Within DFT-PBEsol, antifluorite Rb<sub>2</sub>Se ((001) plane strained biaxially by -0.75%) is found to have a shear modulus (VRH average) of 7.07 GPa, a Young's modulus E in the Hill approximation of 18.52 GPa, an E<sub>strain</sub> of 0.538 meV/atom, an average in-plane stress (σ<sub>xx</sub> + σ<sub>yy</sub>)/2 (tensile > 0) of -0.217 GPa and a ν<sub>H</sub> of 0.310.
Within DFT-PBEsol, alpha-GeTe (at 1 gigapascals) is found to have a shear modulus (VRH average) of 36.73 GPa, a Young's modulus E in the Hill approximation of 88.42 GPa, an elastic stiffness constant C<sub>11</sub> of 114.0 GPa, an elastic stiffness constant C<sub>12</sub> of 21.16 GPa and an elastic stiffness constant C<sub>13</sub> of 30.60 GPa. In the lab, GeTe (R3m) at ambient pressure shows a shear modulus of 23.4 GPa (ultrasonic pulse-echo time of flight) and a Young's modulus of 50.9 GPa (resonant ultrasound spectroscopy at room temperature).
Within DFT-PBEsol, wurtzite CdSe (space group P63mc) is found to have a shear modulus (VRH average) of 14.82 GPa, a Young's modulus E in the Hill approximation of 40.60 GPa, an elastic stiffness constant C<sub>11</sub> of 72.99 GPa, an elastic stiffness constant C<sub>12</sub> of 44.53 GPa and an elastic stiffness constant C<sub>13</sub> of 38.00 GPa. In experiments on it, the shear modulus is 15.29 GPa (polycrystal, 295 K, from pulse-echo speeds of sound), the Young's modulus is 50 GPa, the C11 is 74 GPa (hexagonal, class 6mm), the C12 is 45.2 GPa (single crystal, 298 K) and the C13 is 38.9 GPa.
A15 V<sub>3</sub>Si (space group Pm-3n) was studied in PET-OMAD-S (machine-learned potential), where its shear modulus (VRH average) equals 86.03 GPa, its Young's modulus E in the Hill approximation equals 224.0 GPa, its elastic stiffness constant C<sub>11</sub> equals 315.1 GPa, its elastic stiffness constant C<sub>12</sub> equals 125.2 GPa, its elastic stiffness constant C<sub>44</sub> equals 80.56 GPa and its ν<sub>H</sub> equals 0.302. In the lab, V3Si (Pm-3n) shows a Young's modulus of 213 GPa (ultrasonic), a C11 of 287.3 GPa (A15, single crystal, 298 K), a C12 of 151 GPa (single crystal, 77 K, ultrasonic), a C44 of 80.99 GPa (A15, single crystal, 298 K) and a Poisson's ratio of 0.298.
Within DFT-PBEsol, rock-salt YAs is found to have a shear modulus (VRH average) of 55.10 GPa, a Young's modulus E in the Hill approximation of 135.5 GPa, an elastic stiffness constant C<sub>11</sub> of 201.9 GPa, an elastic stiffness constant C<sub>12</sub> of 24.05 GPa, an elastic stiffness constant C<sub>44</sub> of 39.59 GPa and a ν<sub>H</sub> of 0.229.
Within DFT-PBEsol, α-LiAlO<sub>2</sub> (space group R-3m) ((11-20) plane strained biaxially by -0.8%) is found to have a shear modulus (VRH average) of 113.1 GPa, a Young's modulus E in the Hill approximation of 273.2 GPa, an E<sub>strain</sub> of 1.166 meV/atom, an average in-plane stress (σ<sub>xx</sub> + σ<sub>yy</sub>)/2 (tensile > 0) of -2.827 GPa and a ν<sub>H</sub> of 0.208.
zinc-blende ZnS (space group F-43m) was studied in DFT-PBEsol, where its shear modulus (VRH average) equals 34.55 GPa, its Young's modulus E in the Hill approximation equals 90.60 GPa, its elastic stiffness constant C<sub>11</sub> equals 107.9 GPa, its elastic stiffness constant C<sub>12</sub> equals 66.10 GPa and its elastic stiffness constant C<sub>44</sub> equals 48.40 GPa. Experiment gives ZnS (F-43m) a shear modulus of 31.5 GPa (sphalerite, 298 K), a Young's modulus of 75 GPa (zincblende), a C11 of 102 GPa (cubic), a C12 of 65.34 GPa (cubic, single crystal, 298 K) and a C44 of 44.8 GPa (zincblende).
Within PET-OMAD-S (machine-learned potential), chalcopyrite AgGaTe<sub>2</sub> is found to have a shear modulus (VRH average) of 17.34 GPa, a Young's modulus E in the Hill approximation of 46.23 GPa, an elastic stiffness constant C<sub>11</sub> of 61.95 GPa, an elastic stiffness constant C<sub>12</sub> of 39.60 GPa, an elastic stiffness constant C<sub>13</sub> of 38.43 GPa and an elastic stiffness constant C<sub>33</sub> of 57.90 GPa.